First-principles data

AuGaO2 (P63/mmc) / PET-OMAD-S (machine-learned potential) / entropy S at T = 298.15 K: 93.44 J/(mol K)
Rh3Ni (P-6m2) / DFT (PBEsol) / entropy S at T = 298.15 K: 128.32 J/(mol K)
TaN (P6_3/mmc) / DFT (PBEsol) / entropy S at T = 298.15 K: 37.38 J/(mol K); vs experimental value: TaN (phase not stated): standard entropy 42.7 J/(mol K) (298 K)
AlB2-type ScB2 (P6/mmm), at 15 GPa / PET-OMAD-S (machine-learned potential) / entropy S at T = 298.15 K: 30.21 J/(mol K)
α-AgGaO2 (R-3m) / PET-OMAD-S (machine-learned potential) / entropy S at T = 298.15 K: 89.84 J/(mol K)
4H-ZnS / PET-OMAD-S (machine-learned potential) / entropy S at T = 298.15 K: 58.82 J/(mol K); vs experimental value: ZnS (cubic, F-43m): standard entropy 57.7 J/(mol K) (298 K)
Ta2VN3 (P-6m2) / PET-OMAD-S (machine-learned potential) / entropy S at T = 298.15 K: 97.62 J/(mol K)
AgAl (P6_3/mmc) / PET-OMAD-S (machine-learned potential) / entropy S at T = 298.15 K: 69.86 J/(mol K)
AlB2-type YB2 (P6/mmm) / DFT (PBEsol) / entropy S at T = 298.15 K: 46.20 J/(mol K)
Na3As-type Na3Sb / DFT (PBEsol) / entropy S at T = 298.15 K: 170.92 J/(mol K); vs experimental value: standard entropy 176.2 J/(mol K) (298 K)
CaMg2Bi2 (P-3m1), at 1 GPa / PET-OMAD-S (machine-learned potential) / entropy S at T = 298.15 K: 197.85 J/(mol K)
AlB2-type HfB2 / DFT (PBEsol) / entropy S at T = 298.15 K: 41.67 J/(mol K); vs experimental value: standard entropy 10.2 cal/(mol K) (298 K)
KInSe2 (I4/mcm) / PET-OMAD-S (machine-learned potential) / entropy S at T = 298.15 K: 172.68 J/(mol K)
NaZnP (P4/nmm) / DFT (PBEsol) / entropy S at T = 298.15 K: 96.27 J/(mol K)
Be (P6_3/mmc) / DFT (PBEsol) / entropy S at T = 298.15 K: 8.750 J/(mol K); vs experimental value: standard entropy 9.5 J/(mol K) (298.15 K, evaluated compilation)
YScN2 (P3m1) / PET-OMAD-S (machine-learned potential) / entropy S at T = 298.15 K: 75.64 J/(mol K)